How well do first-principles methods describe BaPo (Fm-3m)?

Lattice constant a: calculated: HSE06 7.18 Å; r2SCAN 7.202 Å | measured: 7.119 Å
Density: calculated: HSE06 6.19 g/cm³; HSE06+D3 6.62 g/cm³; r2SCAN 6.16 g/cm³; PBEsol 6.49 g/cm³; r2SCAN+rVV10 6.3 g/cm³; HSEsol 6.43 g/cm³ | measured: 6.3 g/cm³ (halite type)